{"formula": "TiW(PO4)3", "sg": "R3c", "xc": "r2SCAN+U", "V/N [Å³ per atom]": 13.6}
{"formula": "BaSb2O6", "sg": "P-31m", "observed": "volume 15.59 Å³/atom (294 K, diffraction)", "xc": "DFT (r2SCAN)", "V/N [Å³ per atom]": 15.8}
{"formula": "orthorhombic In2PdNi", "sg": "Pmm2", "case": "under biaxial strain of +1% in the (001) plane", "xc": "r2SCAN+rVV10", "V/N [Å³ per atom]": 16.3}
{"formula": "cubic ZrS", "sg": "F-43m", "observed": "ZrS (P4/nmm): volume 19.88 Å³/atom (diffraction)", "xc": "GFN1-xTB (tight binding)", "V/N [Å³ per atom]": 26.0}
{"formula": "orthorhombic Al4Au2PtPdCa2", "sg": "Amm2", "xc": "DFT (r2SCAN)", "V/N [Å³ per atom]": 19.6}
{"formula": "layered hexagonal MoMgN2", "case": "uniaxial strain ∥ [0001]: -2%", "observed": "unstrained MoMgN2 (P63/mmc): volume 9.68 Å³/atom (298 K, diffraction)", "xc": "PET-OMat-S (machine-learned potential)", "V/N [Å³ per atom]": 9.6}
{"formula": "orthorhombic Gd4O5", "sg": "Immm", "xc": "DFT (r2SCAN)", "V/N [Å³ per atom]": 14.3}
{"formula": "tetragonal Ga4P2AsSb", "sg": "P-4m2", "xc": "DFT (r2SCAN)", "V/N [Å³ per atom]": 22.8}
{"formula": "triclinic Pt2Ni6Sb", "sg": "P-1", "xc": "DFT (r2SCAN)", "V/N [Å³ per atom]": 12.6}
{"formula": "pyrite-type SiN2", "xc": "hybrid DFT (HSE06)", "V/N [Å³ per atom]": 7.2}
{"formula": "hexagonal CoRhTa", "sg": "P6_3/mmc", "case": "under biaxial strain of +3% in the (0001) plane", "xc": "MACE-MPA-0 (machine-learned potential)", "V/N [Å³ per atom]": 14.5}
{"formula": "trigonal ordered CdSe0.25Te0.75", "sg": "P3m1", "xc": "DFT (PBEsol)", "V/N [Å³ per atom]": 32.8}
{"formula": "ScAl2CNO", "sg": "R-3m", "xc": "DFT (r2SCAN)", "V/N [Å³ per atom]": 11.1}
{"formula": "orthorhombic RhCo4RuMoTa", "sg": "Amm2", "case": "uniaxial strain ∥ [100]: -1.5%", "xc": "DFT (r2SCAN)", "V/N [Å³ per atom]": 12.3}
{"formula": "KHg2SeBr8", "sg": "P-1", "xc": "r2SCAN+rVV10", "V/N [Å³ per atom]": 33.2}
{"formula": "triclinic Cu5O12P2", "sg": "P-1", "observed": "Cu5O12P2 (P21/c): volume 11.51 Å³/atom (diffraction)", "xc": "DFT (r2SCAN)", "V/N [Å³ per atom]": 10.8}
{"formula": "tetragonal Pd4CeCa3", "sg": "P4/mmm", "xc": "MACE-MPA-0 (machine-learned potential)", "V/N [Å³ per atom]": 22.4}
{"formula": "tetragonal Ag2Zr", "sg": "I4/mmm", "xc": "DFT (r2SCAN)", "V/N [Å³ per atom]": 18.9}
{"formula": "orthorhombic MoTa2Ti", "sg": "Immm", "xc": "PET-MAD-S 1.6 (machine-learned potential)", "V/N [Å³ per atom]": 17.3}
{"formula": "hexagonal TlLiSeO4", "sg": "P6_3", "xc": "DFT (r2SCAN)", "V/N [Å³ per atom]": 16.4}
{"formula": "Co2NiPt", "sg": "P42/mmc", "xc": "DFT (r2SCAN)", "V/N [Å³ per atom]": 12.1}
{"formula": "tetragonal InAu6Ge", "sg": "I4/mmm", "xc": "DFT (PBEsol)", "V/N [Å³ per atom]": 18.0}
{"formula": "orthorhombic GaAl2Mn6V3", "sg": "Immm", "xc": "DFT (PBEsol)", "remark": "doubtful", "V/N [Å³ per atom]": 11.8}
{"formula": "tetragonal CdSb2", "sg": "I4_122", "xc": "r2SCAN+rVV10", "V/N [Å³ per atom]": 31.4}